Computed values

At the r2SCAN level, TlHClF (space group Ima2) shows an ε_∞ of 3.21, a wavenumber of the lowest optical phonon at the Γ point of 27 cm^-1, a highest zone-centre phonon wavenumber with the longitudinal-optical (LO) correction of 2941 cm^-1 and an average frequency of the IR-active modes of 65 cm^-1. At the r2SCAN level, tantalum dioxychloride (space group Cmcm) shows an ε_∞ of 4.01, a minimum optical vibrational frequency of -41 cm^-1, a highest zone-centre phonon wavenumber with the longitudinal-optical (LO) correction of 888 cm^-1, a highest principal index of refraction of 2.22 and a largest principal Born effective charge of Ta of 9.95 e. At the HSE06 level, CsSbO2 (space group C2/c) shows an ε_∞ of 3.19, a wavenumber of the lowest optical phonon at the Γ point of 41 cm^-1 and a highest zone-centre phonon wavenumber with the longitudinal-optical (LO) correction of 671 cm^-1. At the r2SCAN level, lithium metagermanate (space group P61) shows an ε_∞ of 2.87, a wavenumber of the lowest optical phonon at the Γ point of 80 cm^-1, a highest zone-centre phonon wavenumber with the longitudinal-optical (LO) correction of 874 cm^-1 and an average frequency of the IR-active modes of 339 cm^-1. According to r2SCAN, beta-hafnium oxide phosphate has an ε_∞ of 3.17, a wavenumber of the lowest optical phonon at the Γ point of 53 cm^-1 and a highest zone-centre phonon wavenumber with the longitudinal-optical (LO) correction of 1301 cm^-1. In experiments on AlPO4 (P3221), the electronic permittivity is 2.32 (in the basal plane, optical value quoted from Weber's handbook). At the r2SCAN level, aluminum phosphate-20 shows an ε_∞ of 1.85. According to r2SCAN, Cs6HTe2F (space group Fm-3m) has an ε_∞ of 3.82. According to r2SCAN, KAg2SbS4 (space group I-42m) has an ε_∞ of 5.91, a minimum optical vibrational frequency of 9 cm^-1, a highest zone-centre phonon wavenumber with the longitudinal-optical (LO) correction of 387 cm^-1 and a ν(Ag) for oscillation in unison with its own images of 75 cm^-1. At the r2SCAN level, gallium oxychloride (space group Pca21) shows an ε_∞ of 2.86. According to r2SCAN, scheelite-type scandium vanadate (space group I41/a) has an ε_∞ of 5.53, a wavenumber of the lowest optical phonon at the Γ point of 185 cm^-1, a highest zone-centre phonon wavenumber with the longitudinal-optical (LO) correction of 914 cm^-1 and an average frequency of the IR-active modes of 263 cm^-1. At the r2SCAN level, Bi2(CO3)2(SO4) (space group P-421m) shows an ε_∞ of 3.00, a wavenumber of the lowest optical phonon at the Γ point of 19 cm^-1 and a highest zone-centre phonon wavenumber with the longitudinal-optical (LO) correction of 1564 cm^-1. At the r2SCAN level, sodium hexafluoroplumbate (space group P-31m) shows an ε_∞ of 2.14, a wavenumber of the lowest optical phonon at the Γ point of 76 cm^-1 and a highest zone-centre phonon wavenumber with the longitudinal-optical (LO) correction of 533 cm^-1. In the lab, CuBr (zincblende, F-43m) shows an electronic permittivity of 4.08. At the r2SCAN level, copper(I) bromide (space group P4/nmm) shows an ε_∞ of 4.35, a wavenumber of the lowest optical phonon at the Γ point of 40 cm^-1, a highest zone-centre phonon wavenumber with the longitudinal-optical (LO) correction of 181 cm^-1 and an average frequency of the IR-active modes of 70 cm^-1. At the r2SCAN level, Pb2SnF6 (space group P2/c) shows an ε_∞ of 3.44. At the r2SCAN level, glaserite-type tripotassium sodium diselenate shows an ε_∞ of 2.47. According to r2SCAN, La2MgO4 (space group I4/mmm) has an ε_∞ of 4.52, a wavenumber of the lowest optical phonon at the Γ point of 69 cm^-1 and a highest zone-centre phonon wavenumber with the longitudinal-optical (LO) correction of 743 cm^-1.